Simulation summary

According to LDA, ordered Ge0.5Si0.5SSe (C2, #5) has a compression modulus of 26 GPa.
At the r2SCAN+U level, Bi2 Ni1 O6 Ti1 (R3, #146) shows a compression modulus of 112 GPa.
According to EAM (force field), Co10 Ni5 Pt1 (Immm, #71) has a compression modulus of 182 GPa.
At the r2SCAN level, In1 Sc1 Zr2 (P4/mmm, #123) shows a compression modulus of 85 GPa.
According to r2SCAN, N8 Nb4 Zr3 (Cm, #8) has a compression modulus of 265 GPa.
According to r2SCAN, As4 Ca1 Co4 La1 (P4/mmm, #123) has a compression modulus of 95 GPa.
According to r2SCAN, Li1 P1 Sr1 (Pnma, #62) has a compression modulus of 45 GPa.
According to MACE-MPA-0+D3(BJ) (machine-learned potential), Be3Zn2Se5 (R3m) has a compression modulus of 77 GPa.
At the r2SCAN level, NaTl (Fd-3m) shows a compression modulus of 24 GPa.
According to r2SCAN+U, BaMoO4 (P21/c) has a compression modulus of 44 GPa. Experimentally, BaMoO4 (scheelite, I41/a) has a bulk modulus of 56 GPa (high-pressure synchrotron powder X-ray diffraction).
According to r2SCAN+rVV10, Ba2AgTe4 (P-4m2) has a compression modulus of 40 GPa.
According to r2SCAN, rhombohedral Dy2Zn17 has a compression modulus of 97 GPa.
According to r2SCAN, Li1 Nb1 O3 (Pnma, #62) has a compression modulus of 116 GPa. Experiment gives Li1 Nb1 O3 (R3c) a bulk modulus of 112 GPa.
According to r2SCAN, Ge5 La8 S1 (I-4, #82) has a compression modulus of 53 GPa.
According to r2SCAN, Au3 Ca4 Pt1 (Pmm2, #25) has a compression modulus of 57 GPa.
At the SevenNet-l3i5 (machine-learned potential) level, Ba1 Mg1 Sr2 Te4 (P-1, #2) shows a compression modulus of 33 GPa.
According to r2SCAN, Al2SiO5 (C2/c) has a compression modulus of 256 GPa. In experiments on Al2SiO5 (sillimanite, Pnma), the bulk modulus is 171 GPa (isothermal, K' refined as 4(3)).
At the r2SCAN level, C14 Laves phase Na2Ba shows a compression modulus of 8 GPa.
According to r2SCAN, IrB3 (P63/mmc) has a compression modulus of 298 GPa.
At the r2SCAN level, ZrMnGe (Pnma) shows a compression modulus of 121 GPa.
According to r2SCAN, Be1 Se2 Zn1 (Pna2_1, #33) has a compression modulus of 72 GPa.
According to r2SCAN+rVV10, Ba2 S5 Sc1 Y1 (Cmc2_1, #36) has a compression modulus of 54 GPa.
At the r2SCAN level, Ti4Sn2N (I4/mmm) shows a compression modulus of 124 GPa.
At the r2SCAN+U level, Fe1 Ni1 O5 P1 (Pnma, #62) shows a compression modulus of 153 GPa.
According to LDA, Cd3 Ge1 I8 (R-3m, #166) has a compression modulus of 19 GPa.
At the r2SCAN level, PtAu2Sn8 (C2/m) shows a compression modulus of 63 GPa.
According to PET-OMAD-S (machine-learned potential), C1 N2 Nb6 (P312, #149) has a compression modulus of 227 GPa.
At the r2SCAN level, Sc1 Sn1 Zn1 (P6_3/mmc, #194) shows a compression modulus of 74 GPa.
At the r2SCAN+rVV10 level, Ag1 Bi1 Ca1 (P6_3/mmc, #194) shows a compression modulus of 46 GPa.
According to r2SCAN, rocksaline MgWN2 has a compression modulus of 279 GPa.
At the r2SCAN level, Au2 Ir1 Sc1 (P4/mmm, #123) shows a compression modulus of 181 GPa.
According to r2SCAN+rVV10, Hf1 Te4 V1 (P2/m, #10) has a compression modulus of 33 GPa.